## AuSn4 with Pt substituted for 1 of the 4 Au atoms and In for 6 of the 16 Sn atoms
DFT (r2SCAN) results
volume change relative to the constituent elements: -1.32 %
ΔfH: -0.1730 eV/atom
E_hull (compound itself excluded from the hull): 0.0478 eV/atom

## La3GaO in P4/mmm
DFT (r2SCAN) results
convex hull distance ΔE_hull: 103 meV/atom
crystal binding energy relative to isolated atoms: 4.92 eV atom⁻¹
Fermi-level density of states: 0.92 per eV per atom
γ_band: 10.85 mJ/(mol K²)
volumetric mass density: 6.84 g/cm³

## ordered Mg0.5Zn0.5S in P-4m2
DFT (r2SCAN) results
mean atomic volume Vat (T = 300 K): 21.27 Å3/atom
density at 300 K: 3.00 g/cm³
static bulk modulus B0: 68 GPa
volumetric elastic modulus at 0 K: 67 GPa
volumetric elastic modulus at 300 K: 66 GPa
Cp(300 K): 44.6 J/(mol K)

## NiAl2 in Cmmm
PBEsol+DMFT results
γ: 3.078 mJ/(mol K²)

## Ba2CuSe3 in P4/nmm
PET-MAD, harmonic, at constant volume, on a structure that the potential relaxed and DFT didn't results
constant-volume heat capacity CV at 298 K (MLIP, harmonic approximation): 146.4 J/(mol K)

## PdAl7 in Cmcm
DFT (r2SCAN) results
convex hull distance ΔE_hull: 80 meV/atom
crystal binding energy relative to isolated atoms: 3.83 eV atom⁻¹
Fermi-level density of states: 0.33 per eV per atom
γ_band: 6.32 mJ/(mol K²)
volumetric mass density: 3.92 g/cm³

## Ni3RhPt12 in P4/mmm
DFT (r2SCAN) results
convex hull distance ΔE_hull: 13 meV/atom
crystal binding energy relative to isolated atoms: 5.54 eV atom⁻¹
Fermi-level density of states: 1.25 per eV per atom
γ_band: 47.0 mJ/(mol K²)
volumetric mass density: 18.79 g/cm³
E_form (SOC): -0.063 eV atom⁻¹

## rock-salt scandium monosulphide, spin-orbit: if heavy
r2SCAN with the coupling to phonons results
r2SCAN electronic specific heat coefficient γ, including any spin-orbit correction: 4.51 mJ/(mol K²)
observed: Sommerfeld coefficient 5.16 mJ/(mol K²) (below 9 K, from the specific heat, on a polycrystal)

## Rh3Ga in Pm-3m
PBEsol+DMFT results
γ: 13.264 mJ/(mol K²)

## FeGe2 in I4/mcm, +3% uniaxial strain along [100]
PBEsol+DMFT results
γ: 35.43 mJ/(mol K²)

## BaNi2V2O8 in R-3
r2SCAN+U results
Cv (T = 50 K): 40 J/(mol K)
Cv (T = 100 K): 108 J/(mol K)
Cv (T = 200 K): 198 J/(mol K)
Cv (T = 298 K): 243 J/(mol K)
Cv (T = 600 K): 296 J/(mol K)
Cv (T = 1000 K): 313 J/(mol K)

## La3Rh7Pt2 in R-3m
DFT (r2SCAN) results
convex hull distance ΔE_hull: 23 meV/atom
crystal binding energy relative to isolated atoms: 5.77 eV atom⁻¹
Fermi-level density of states: 0.70 per eV per atom
γ_band: 19.8 mJ/(mol K²)
volumetric mass density: 11.52 g/cm³
E_form (SOC): -0.660 eV atom⁻¹